PBEsol run on Ag2HgGeSe4 in I-4 finished: Voigt–Reuss–Hill shear modulus = 14.48 GPa, Hill-averaged Young's modulus = 39.99 GPa, stiffness matrix element C11 = 68.28 GPa, stiffness matrix element C12 = 50.26 GPa, stiffness matrix element C13 = 50.28 GPa, stiffness matrix element C33 = 65.69 GPa
PET-OMAD-S (machine-learned potential) run on Ti₃CN₂ in I4/mmm, #139 finished: Voigt–Reuss–Hill shear modulus = 177.6 GPa, Hill-averaged Young's modulus = 436.2 GPa, stiffness matrix element C11 = 497.3 GPa, stiffness matrix element C12 = 193.1 GPa, stiffness matrix element C13 = 118.9 GPa, stiffness matrix element C33 = 552.4 GPa
PBEsol run on Na₂SnZrSe₃S in Pm, #6 finished: Voigt–Reuss–Hill shear modulus = 26.04 GPa, Hill-averaged Young's modulus = 64.28 GPa, maximum phonon frequency at Γ (simulation cell) = 251.1 1/cm, ΔE_mix vs. P2/m Na₂SnZrSe₄ and P2/m Na₂SnZrS₄ = 2.063 meV per atom, isotropic Poisson ratio (VRH) = 0.234, longitudinal wave velocity of the polycrystalline aggregate = 4.030 km s⁻¹
MACE-MPA-0 (machine-learned potential) run on KCdBiCl₆ in P312, #149 finished: Voigt–Reuss–Hill shear modulus = 5.27 GPa, Hill-averaged Young's modulus = 13.75 GPa, stiffness matrix element C11 = 28.35 GPa, stiffness matrix element C12 = 14.80 GPa, stiffness matrix element C13 = 7.74 GPa, stiffness matrix element C33 = 9.71 GPa
CHGNet 0.3.0 (machine-learned potential) run on hexagonal-diamond Ge in P6₃/mmc, #194 finished: Voigt–Reuss–Hill shear modulus = 3.68 GPa, Hill-averaged Young's modulus = 10.77 GPa, stiffness matrix element C11 = 57.63 GPa, stiffness matrix element C12 = 52.42 GPa, stiffness matrix element C13 = 48.15 GPa, stiffness matrix element C33 = 57.38 GPa [measured: Ge (Fd-3m): shear modulus 55.3 GPa, Young's modulus 128 GPa]
PBEsol run on InGa3As2Sb2 in Amm2 finished: Voigt–Reuss–Hill shear modulus = 29.82 GPa, Hill-averaged Young's modulus = 75.80 GPa, isotropic Poisson ratio (VRH) = 0.271, empirical-model Hv = 4.502 GPa, longitudinal wave velocity of the polycrystalline aggregate = 4.147 km s⁻¹, polycrystalline shear wave velocity = 2.324 km s⁻¹
PET-OMat-S (machine-learned potential) run on ScAlGa in Cmcm finished: Voigt–Reuss–Hill shear modulus = 41.91 GPa, Hill-averaged Young's modulus = 106.9 GPa, isotropic Poisson ratio (VRH) = 0.276, longitudinal wave velocity of the polycrystalline aggregate = 5.643 km s⁻¹, polycrystalline shear wave velocity = 3.139 km s⁻¹, elastic-constant Debye temperature TD = 394.0 K
PET-OMat-S (machine-learned potential) run on RuNi₂Al₃ in P4/mmm, #123 finished: Voigt–Reuss–Hill shear modulus = 90.11 GPa, Hill-averaged Young's modulus = 229.1 GPa, stiffness matrix element C11 = 241.9 GPa, stiffness matrix element C12 = 133.3 GPa, stiffness matrix element C13 = 116.9 GPa, stiffness matrix element C33 = 283.9 GPa
PET-MAD-S 1.6 (machine-learned potential) run on Cd₃HgZn₃Se₇ in R3m, #160 finished: Voigt–Reuss–Hill shear modulus = 19.38 GPa, Hill-averaged Young's modulus = 51.69 GPa, stiffness matrix element C11 = 79.23 GPa, stiffness matrix element C12 = 36.80 GPa, stiffness matrix element C13 = 34.77 GPa, stiffness matrix element C33 = 97.08 GPa
SevenNet-l3i5 (machine-learned potential) run on CuZrF6 in P21/c finished: Voigt–Reuss–Hill shear modulus = 13.60 GPa, Hill-averaged Young's modulus = 33.34 GPa, maximum phonon frequency at Γ (simulation cell) = 631.1 1/cm, relative energy E_rel (reference: P-1 ordering) = 128.2 meV per atom, isotropic Poisson ratio (VRH) = 0.225, longitudinal wave velocity of the polycrystalline aggregate = 3.192 km s⁻¹
PBEsol run on Cd₃Zn₂S₅ in I-4m2, #119 finished: Voigt–Reuss–Hill shear modulus = 22.52 GPa, Hill-averaged Young's modulus = 60.84 GPa, stiffness matrix element C11 = 103.9 GPa, stiffness matrix element C12 = 38.45 GPa, stiffness matrix element C13 = 59.54 GPa
PET-MAD-S 1.6 (machine-learned potential) run on Lu2TaNbSe8 in P2 (remark: doubtful: the cell is unstable against strain in DFT) finished: Voigt–Reuss–Hill shear modulus = 27.43 GPa, Hill-averaged Young's modulus = 72.65 GPa, isotropic Poisson ratio (VRH) = 0.324, longitudinal wave velocity of the polycrystalline aggregate = 3.847 km s⁻¹, polycrystalline shear wave velocity = 1.962 km s⁻¹, elastic-constant Debye temperature TD = 225.7 K